Compound & Symmetry & System & Functional & Remark & Result & lab value \\
\hline
R$\bar{3}$m LaCuO$_2$(11$\bar{2}$0)/P4$_2$/mnm TiO$_2$(100) heterojunction & - & - & r2SCAN+rVV10 with HSE06 band edges & - & valence band lineup (film measured from the substrate) 2.16 eV; conduction band lineup (film measured from the substrate) 2.60 eV & - \\
trigonal NbZr$_3$Ti$_2$N$_6$ & P$\bar{3}$m1 & - & PET-OMat-S (machine-learned potential) & - & lowest ω$_{opt}$(Γ) (< 0 if imaginary) 90.84 1/cm & - \\
rhombohedral ScTi$_3$Fe$_8$ & R3m & - & DFT (r2SCAN) & - & d ln μ/d ln V of the magnetic moment μ 1.06; bulk modulus 138 GPa & - \\
orthorhombic V$_6$SiC$_4$ & Cmcm & - & DFT (r2SCAN) & - & worst-axis ρ$_{0λ}$ 26.1 ×10⁻¹⁶ Ω m² & - \\
Ruddlesden-Popper Ba$_3$Zr$_2$S$_7$ & P4$_2$/mnm & - & r2SCAN+rVV10 & - & average volume per atom 26.6 Å³/atom & volume = 26.32 Å³/atom (153 K, diffraction) \\
orthorhombic potassium tetrathiophosphate & Pnma & - & r2SCAN+rVV10 & - & G-modulus 11.9 GPa; Young's modulus 30.2 GPa; negative ratio of transverse to axial strain 0.27; theoretical density 2.18 g/cc; bulk modulus 22.2 GPa; A$_U$ 0.15 & - \\
Sr2BiI & R-3m & - & r2SCAN+rVV10 & - & splitting of the top two valence bands 0.00 eV & - \\
monoclinic Sr$_2$PtSn & P2$_1$/m & - & hybrid DFT (HSE06) & - & calculated electronic band gap 0.00 eV & - \\
cubic SiN$_2$(210) surface & Pa$\bar{3}$ & top layer a half layer of N, then a half layer of Si, a half layer of N, a half layer of N, a half layer of Si, a half layer of N and N, from the bulk band edges & hybrid DFT (HSE06) & - & CBM depth below vacuum 0.37 eV & - \\
rhombohedral Tl$_2$HoInI$_6$ & R3 & - & r2SCAN+rVV10 & - & electron eff. mass (ab plane) 2.1 mₑ; electron effective mass along c 1.1 mₑ & - \\
orthorhombic calcium scandate & Pnma & CB electrons & HSE06 + SOC & - & thermopower S with 1e+18 carriers/cm³ at 300 K -497 μV K⁻¹; thermopower S with 1e+19 carriers/cm³ at 300 K -301 μV K⁻¹; thermopower S with 1e+20 carriers/cm³ at 300 K -129 μV K⁻¹; thermopower S with 1e+21 carriers/cm³ at 300 K -33 μV K⁻¹ & - \\
trigonal LaMgPt$_2$Ge$_2$ & P$\bar{3}$m1 & - & DFT (r2SCAN) & - & CIELAB lightness L* 71; a* 0.00; b* value 2; C* 2 & - \\
orthorhombic ordered W$_{0.5}$Mo$_{0.5}$Se$_2$ & Cmm2 & CB electrons & r2SCAN + SOC & The undoped crystal's own electrons and holes change the coefficient by 10 μV/K or more up to 10¹⁸ per cm³ at 900 K, and the second set's often at heavier doping and lower temperature too. Those values hang on the gap, and on giving electrons and holes the same relaxation time. r2SCAN usually makes a gap too narrow. HSE06 gives these bands a gap of 1.43 eV & maximum PF/τ at 300 K 19 ×10¹⁰ W/(m K² s); maximum PF/τ at 600 K 55 ×10¹⁰ W/(m K² s); maximum PF/τ at 900 K 85 ×10¹⁰ W/(m K² s) & - \\
orthorhombic Ti$_5$B$_6$ & Cmmm & - & DFT (r2SCAN) & - & average volume per atom 10.0 Å³/atom & - \\
trigonal ordered MoSe$_{1.5}$S$_{0.5}$ & P3m1 & - & GW (G₀W₀@r2SCAN) & - & calculated electronic band gap 1.17 eV & - \\
monoclinic TlPb$_2$PuBr$_8$ & P2/m & - & r2SCAN+rVV10 & - & magnitude of the Pu spin magnetic moment with spin-orbit coupling 4.62 μB; spin contribution to the total magnetic moment with SOC 4.84 μB per formula unit & - \\
cubic ordered InSb$_{0.125}$As$_{0.875}$ & F$\bar{4}$3m & - & r2SCAN+rVV10 & - & ΔH$_f$ -0.33 eV per atom & - \\
orthorhombic YZn$_3$(001) surface & Pnma & 14.9 Å film & DFT-PBEsol & - & D(E) averaged from about 0.2 eV below to about 0.2 eV above E$_F$ 0.612 states/eV per atom & - \\
ML PdS$_2$ on a Co(0001) electrode & - & - & r2SCAN+rVV10 & the sheet didn't stay whole & ideal work of separation (unrelaxed) 2.19 J m⁻²; interfacial spacing 1.94 Å; contact work function 5.12 eV; shift of the vacuum level caused by the 2D overlayer 0.171 eV & - \\
Ba3Ge2B6O16 & P-1 & at 600 K & DFT (r2SCAN) & - & κ$_{lat}$ (a axis) 1.4 W/m·K; lattice contribution to the b-axis thermal conductivity 0.88 W/m·K; c-axis lattice thermal conductivity 1.6 W/m·K & - \\
orthorhombic Nd$_3$InS$_6$ & Pnnm & - & DFT (r2SCAN) & 4f levels left out & energy above the hull (EAH) 0.0 meV/atom; theoretical density 5.32 g/cc & - \\
triclinic C$_{20}$H$_{10}$F$_{10}$ & P$\bar{1}$ & - & r2SCAN+rVV10 shifted to the HSE06 gap & - & calculated blueshift of the absorption onset from the bandgap 0.01 eV; direct absorption edge (α = 10 μm⁻¹) 2.39 eV; direct absorption coefficient at 589 nm 0.00 per μm; ideal solar cell efficiency for a 0.5 μm thick absorber with direct absorption only 12.8 % & - \\
triclinic NbP$_2$Se$_6$ & P1 & - & hybrid DFT (HSE06) & - & calculated 1L band gap 1.44 eV & - \\
MoGe & P213 & - & DFT (r2SCAN) & - & lowest ω$_{opt}$(Γ) (< 0 if imaginary) 103.0 1/cm & - \\
amorphous Si78Al22 oxynitride with 21% N & - & - & r2SCAN+rVV10 & a learned potential made the glass; this method failed its lab check; its conductivities tend to be low & κ$_{AF}$ at 100 K 0.450 W/m·K; κ$_{AF}$ at 150 K 0.663 W/m·K; κ$_{AF}$ at 200 K 0.817 W/m·K; κ$_{AF}$ at 250 K 0.931 W/m·K; κ$_{AF}$ at 400 K 1.13 W/m·K; κ$_{AF}$ at 500 K 1.21 W/m·K & - \\
tetragonal WMnIr$_2$ & P4/mmm & - & DFT (r2SCAN) & - & bulk modulus B$_0$ 282 GPa & - \\
CoPtRu2Al4 & P4mm & - & MS0 & - & D(E) averaged from about 0.2 eV below to about 0.2 eV above E$_F$ 0.417 states/eV per atom & - \\
CoNiPt14 & Amm2 & - & DFT (r2SCAN) & - & electronic density of states N(E$_F$) with SO coupling 1.27 per eV per atom; atomization energy per atom with SOC 5.09 eV per atom & - \\
P4$_2$/mnm TiO$_2$(110) covered by P6$_3$mc AlN(10$\bar{1}$0) & - & - & r2SCAN+rVV10 & - & work of separation W$_{sep}$ 1.28 J m⁻²; minimum interfacial distance 1.76 Å; interfacial dipole -0.239 eV & - \\
orthorhombic Ga$_3$Al$_2$P$_3$S$_3$ & Pmm2 & - & DFT (r2SCAN) & without LO-TO splitting & maximum zone-center phonon frequency (no LO-TO splitting) 517 1/cm & - \\
trigonal AcNiPuO$_6$ & P312 & - & r2SCAN+U & - & energy above the hull (EAH) 10 meV/atom; theoretical density 7.78 g/cc; ΔE$_f$ with SOC -2.694 eV per atom & - \\
tetragonal WPd$_2$Ag & P4/mmm & +0.75% biaxial strain in the (001) plane & DFT-PBEsol & - & lowest ω$_{opt}$(Γ) (< 0 if imaginary) 95.08 1/cm & - \\